| formula | unit cell volume, experimental |
|---|---|
| RbReO4 (scheelite type, I41/a, Z = 4) | 443 Å³, or 18.46 Å³ per atom |
| YBe13 (Fm-3c, Z = 8) | 1074 Å³, or 9.59 Å³ per atom |
| SiO2 (C2/m, Z = 24, diffraction) | 1322 Å³, or 18.37 Å³ per atom |
| AgF (rock salt, Fm-3m, 8 atoms per cell, 300 K, powder X-ray diffraction) | 120.3 Å³, or 15.03 Å³ per atom |
| Ba2CuTeO6 (I4/m, 20 atoms per cell, diffraction) | 270.1 Å³, or 13.50 Å³ per atom |
| Rb2O (fluorite or antifluorite type, Fm-3m, Z = 4) | 308.1 Å³, or 25.67 Å³ per atom |
| H8C6N2O (P21/c, Z = 4, 293 K, diffraction) | 654 Å³, or 9.62 Å³ per atom |
| EuFe4Cu3O12 (Im-3, 40 atoms per cell, 300 K, diffraction) | 394.9 Å³, or 9.87 Å³ per atom |
| SiV3 (A15, Pm-3n, Z = 2, with 0.25% Fe, Mn) | 105.3 Å³, or 13.16 Å³ per atom |
| Ca2ZnSi2O7 (hardystonite, P-421m, Z = 2) | 307.3 Å³, or 12.80 Å³ per atom |
| P2H11C2NO7 (P212121, Z = 4, 293 K, diffraction) | 824.5 Å³, or 8.96 Å³ per atom |
| K2TeS3 (P21/c, 24 atoms per cell, 293 K, diffraction) | 761.9 Å³, or 31.75 Å³ per atom |
| Zr2Ni (I4/mcm, Z = 4) | 221.2 Å³, or 18.43 Å³ per atom |
| TaSe2 (4Hb, P63/mmc, Z = 4) | 261.1 Å³, or 21.76 Å³ per atom |
| LiFePO4 (olivine, Pnma, 28 atoms per cell, powder, Pnma setting, X-ray diffraction) | 291 Å³, or 10.39 Å³ per atom |
| AlCuH8C4N8OF5 (Ima2, Z = 4, 298 K, diffraction) | 1209 Å³, or 10.80 Å³ per atom |
| BP (cubic, F-43m, Z = 4) | 92.96 Å³, or 11.62 Å³ per atom |
| KH3F4 (R-3c, hexagonal axes, Z = 6, crystal structure determination) | 569.3 Å³, or 11.86 Å³ per atom |
| FeVO3 (ilmenite, R-3, hexagonal axes, 30 atoms per cell) | 300.5 Å³, or 10.02 Å³ per atom |
| H4C6SBr2 (P21/c, 52 atoms per cell, 173 K, diffraction) | 760.4 Å³, or 14.62 Å³ per atom |
| Na5Pr(WO4)4 (I41/a, 104 atoms per cell, single crystal, 300 K, single-crystal XRD) | 1538 Å³, or 14.79 Å³ per atom |
| PuRh2 (Fd-3m, 24 atoms per cell, diffraction) | 419.9 Å³, or 17.49 Å³ per atom |
| SiC (P3m1, 72 atoms per cell, diffraction) | 743.8 Å³, or 10.33 Å³ per atom |
| AgIO4 (tetragonal, I41/a, 24 atoms per cell) | 349.3 Å³, or 14.55 Å³ per atom |